First-principles data

1. Fe₆ScSi₆ (space group P6/mmm): PBEsol ΔH_f -0.60 eV per atom
2. AlMg₂NaS₄ (space group I4̄2m): LDA (remark: doubtful: it includes the strain energy of another functional's geometry) ΔH_f -1.39 eV per atom
3. GaZnMg₃ (space group P1): r2SCAN ΔH_f -0.05 eV per atom
4. Cs2ZnTiS4 (space group Fddd): r2SCAN ΔH_f -1.49 eV per atom
5. NbPuRbO₆ (space group C2): r²SCAN+U ΔH_f -2.69 eV per atom
6. WNbSi₄ (space group C2/m): r2SCAN ΔH_f -0.37 eV per atom
7. GaInS₂Se (space group Cmc2₁), nanosheet, 1-layer: PET-OMAD-S+D3(BJ) (machine-learned potential) ΔH_f -0.60 eV per atom
8. InMg₂H₂ (space group I4/mmm): PBEsol ΔH_f -0.13 eV per atom
9. CoFe₄V (space group P4/mmm): r2SCAN ΔH_f -0.13 eV per atom
10. SrNa₂GeS₄ (space group R3c): r2SCAN ΔH_f -1.39 eV per atom
11. Ni₂I₃Cl (space group C2/m): r²SCAN+U+rVV10 ΔH_f -0.44 eV per atom
12. YbRbSb (space group P4/nmm): r²SCAN+rVV10 ΔH_f -0.92 eV per atom
13. IrRuFeV (space group Pmmm): r2SCAN ΔH_f -0.26 eV per atom
14. Cu₂POF₅ (space group Imm2): r2SCAN (remark: doubtful: it relaxed to a cell whose proportions differ from the given one's by over 8%) ΔH_f -1.85 eV per atom
15. Pt₇ScCa₂P₃ (space group I4̄m2): SG4 ΔH_f -1.05 eV per atom
16. Ni₄Y₃P₄ (space group Immm): r2SCAN ΔH_f -1.23 eV per atom
17. Au3InSb (space group P-6m2): WC ΔH_f 0.02 eV per atom
18. CuLaOTe (space group P4/nmm): r2SCAN ΔH_f -2.12 eV per atom
19. Hf₄Si₂CO (space group P3̄m1): r2SCAN ΔH_f -1.11 eV per atom
20. NiCaTl₂F₆ (space group Fm3̄m): r²SCAN+U ΔH_f -2.74 eV per atom
21. CsNbS2 (space group P-6m2): LDA ΔH_f -1.35 eV per atom
22. Ba2CuBr6 (space group P21/c): r²SCAN+rVV10 ΔH_f -1.83 eV per atom
23. TiMn2 (space group I4/mmm), no spin: r2SCAN ΔH_f 0.12 eV per atom [expt.: TiMn2 (P63/mmc): formation enthalpy = -86.75 kJ/mol, or -0.2997 eV/atom (298 K, drop calorimetry)]
24. Co₄Eu₂AsP₃ (space group Amm2): PET-OMat-S (machine-learned potential) (remark: doubtful: it relaxed to a cell whose proportions differ from the given one's by over 8%) ΔH_f -0.86 eV per atom
25. C₂₀H₃₂O₆ (space group C2): r²SCAN+rVV10 ΔH_f -0.27 eV per atom
26. chalcopyrite AGS (space group I4̄2d): HSE06 ΔH_f -0.63 eV per atom [expt.: formation enthalpy = -302.8 kJ/mol (298 K, EMF)]
27. Ag₃Cu₂Sc₃ (space group P6̄2m): r2SCAN ΔH_f -0.23 eV per atom
28. zinc-blende InSb (space group F-43m): PET-OMat (a learned potential that was trained on PBE), at its own relaxed structure and not DFT's ΔH_f -0.11 eV per atom [expt.: formation enthalpy = -30.5 kJ/mol (zincblende, 300 K)]
29. Ta₂AsPO₁₀ (space group P4̄m2): r²SCAN+D3(BJ) (remark: doubtful: it includes the strain energy of another functional's geometry) ΔH_f -2.50 eV per atom
30. V₆SnO₁₂ (space group R3̄): r2SCAN ΔH_f -2.49 eV per atom
31. Ge0.5Sn0.5 (space group Fd-3m), random alloy: r2SCAN ΔH_f 0.05 eV per atom
32. Bi₂CaO₄ (space group P4₂/mbc): r²SCAN+rVV10 ΔH_f -1.87 eV per atom